DFT results

| Crystal | Space group | System | Functional | Remark | Result | measured |
|---|---|---|---|---|---|---|
| ordered GdCu2Ge0.6Si1.4 | I4mm, tetragonal | - | r2SCAN+rVV10 | - | volume 16 Å³/atom | - |
| hexagonal La2O3 | - | biaxial ε_∥ = +1.2%, (0001) plane | DFT (PBEsol) | - | lowest optical phonon at the zone centre (negative if imaginary) 104.0 cm⁻¹; mean lattice thermal conductivity at 300 K 3.351 W/(m K); lattice thermal conductivity across the c axis at 300 K 3.269 W/(m K); lattice thermal conductivity along the c axis at 300 K 3.515 W/(m K); mean lattice thermal conductivity at 300 K with a single isotope of each element 3.352 W/(m K) | - |
| Al1 Ge1 Li1 O4 | I-4, tetragonal | - | WC | - | electron effective mass 0.46 m_e | - |
| As2 Ge1 O8 Sr1 | C2/m, monoclinic | - | hybrid DFT (HSE06) | - | volume 13 Å³/atom | - |
| Bi1 La2 Pd2 Sb1 | P3m1, trigonal | - | DFT (r2SCAN) | - | magnetic moment 0.0 μB/atom | - |
| Rb2AgC3 | R3m | - | DD-RSH-CAM with spin-orbit coupling | - | computed band gap 5.8 eV | - |
| Al2 Ga1 Sb3 | P3m1, trigonal | biaxial ε_∥ = +1.6%, (10-10) plane | PBE+SOC | - | volume 31 Å³/atom | - |
| MgNiO2 | C2/m | - | DFT (r2SCAN) | - | volume 9 Å³/atom | - |
| NaLaS2 | P-3m1 | - | G0W0@r2SCAN | - | least direct gap by G0W0 from r2SCAN 4.36 eV; excess of the least direct gap over the band gap by G0W0 from r2SCAN 0.33 eV | - |
| 2H-SiC | - | external pressure of 1.5 GPa | DFT (PBEsol) | - | volume 10 Å³/atom | SiC (P63mc) at ambient pressure: volume 10.34 Å³/atom (diffraction) |
| Hg1 K1 Pb1 | P63/mmc, hexagonal | - | DFT (r2SCAN) | - | computed band gap 0.0 eV | - |
| As1 Ca1 K1 | F-43m, cubic | - | r2SCAN+rVV10 | - | volume 29 Å³/atom | - |
| L12 YPd3 | Pm-3m | - | DFT (r2SCAN) | - | magnetic moment 0.0 μB/atom | - |
| C1 Mg1 N2 | R-3m, rhombohedral | - | r2SCAN+rVV10 | - | static dielectric constant 8 | - |
| Cs2ZnPdF6 | Fm-3m | - | r2SCAN+rVV10 | - | largest atomic moment 1.41 μB; magnetisation 0.00 T; lead of parallel spins over the best other order -21 meV per magnetic atom | - |
| Hf3 N4 | Cmc21, orthorhombic | - | DFT (PBE) | - | density 8.00 g/cm³; energy above competing phases 182 meV/atom; cohesive energy 7.17 eV/atom | Hf3 N4 (cubic (c-Hf3 N4), I-43d): density 13.06 g/cm³ |
| SmGeSb | Cmcm | - | DFT (r2SCAN) | 4f moments left out | magnetic moment 0.0 μB/atom | - |
| CaF2 | Fm-3m | - | GW (G0W0@PBE) | - | computed band gap 10.3 eV | band gap 12.1 eV (bulk) |
| K3Cr4F12 | P1 | - | r2SCAN+U | - | computed band gap 0.2 eV | - |
| CaNbO3(OH) | Pca21 | - | DFT (r2SCAN) | - | largest coupling of a longitudinal thickness vibration 12.9 %; largest longitudinal piezoelectric strain coefficient 16.9 pC/N; largest longitudinal piezoelectric stress coefficient 1.83 C/m²; largest transverse coefficient e31,f of a clamped film 1.11 C/m²; largest longitudinal piezoelectric voltage coefficient 93.0 mV m/N; largest harvesting figure e31,f²/ε 7.2 GPa | - |
| Al5 As2 N2 P1 | R3m, rhombohedral | - | PET-OMAD-S (machine-learned potential) | - | shear modulus (Hill average) 33.43 GPa; Young's modulus (Hill average) 89.57 GPa; elastic constant C11 123.9 GPa; elastic constant C12 72.12 GPa; elastic constant C13 61.57 GPa; elastic constant C33 218.4 GPa | - |
| Zr2GaSb3 | P-4m2 | - | DFT (r2SCAN) | - | plasma energy in r2SCAN 3.88 eV; resistivity at 300 K of a square wire 8 nm wide in r2SCAN 44.1 μΩ cm; phonon-limited resistivity at 77 K by Ziman's formula in r2SCAN 5.15 μΩ cm; rise of the phonon-limited resistivity with temperature at 300 K in r2SCAN 0.356 % per K; Drude lifetime of the electrons at 300 K in r2SCAN 10.6 fs; ratio of the highest to the lowest resistivity by direction in r2SCAN 6.83 | - |
| Al1 O6 Os1 Pb2 | Fm-3m, cubic | - | DFT (r2SCAN) | - | density 10.24 g/cm³; energy above competing phases 85 meV/atom; cohesive energy 5.12 eV/atom | - |
| Ba1 Pt1 Sn1 | Pnma, orthorhombic | - | DFT (r2SCAN) | - | magnetic moment 0.0 μB/atom | - |
| B1 I4 Li1 | I-4, tetragonal | - | r2SCAN+rVV10 | - | largest coupling k² of a plate's longitudinal thickness vibration 0.3 %; largest longitudinal piezoelectric stress coefficient e 0.05 C/m² | - |
| C2 V1 W1 | P-6m2, hexagonal | - | SevenNet-0 (machine-learned potential) | without LO-TO splitting | highest zone-center phonon 713 cm-1 | - |
| LaOsPtSi2 | I-4m2 | - | r2SCAN+rVV10 | - | volume 18 Å³/atom | - |
| pyrite-type ZnS2 | - | - | DFT (r2SCAN) | - | density 4.09 g/cm³; energy above competing phases 145 meV/atom; cohesive energy 2.97 eV/atom | - |
| ordered Rb0.5Li0.5F | I-42d, tetragonal | - | DFT (r2SCAN) | - | hydrostatic piezoelectric coefficient 0.0 pC/N; largest piezoelectric shear coefficient 106.6 pC/N; largest coupling of a shear thickness vibration 30.3 % | - |
| In1 S2 Y1 | R-3m, rhombohedral | - | r2SCAN+rVV10 | - | density-of-states mass of the electrons 2.29 mₑ; electron mass in the lightest direction 0.73 mₑ; electron mass in the heaviest direction 1.19 mₑ; electrons' distance to the next band at their edge 0.16 eV; density-of-states mass of the holes 0.37 mₑ; hole mass in the lightest direction 0.17 mₑ | - |
| Cu1 Mn4 P4 Rb3 | Amm2, orthorhombic | - | DFT (r2SCAN) | - | density 4.17 g/cm³; energy above competing phases 57 meV/atom; cohesive energy 3.26 eV/atom | - |
| ordered Ga0.5Al0.5As | Pmn21, orthorhombic | Si(Al) defect, on 1 of 8 sublattice sites | DFT (PBE) | - | substitution energy 1.7 eV | - |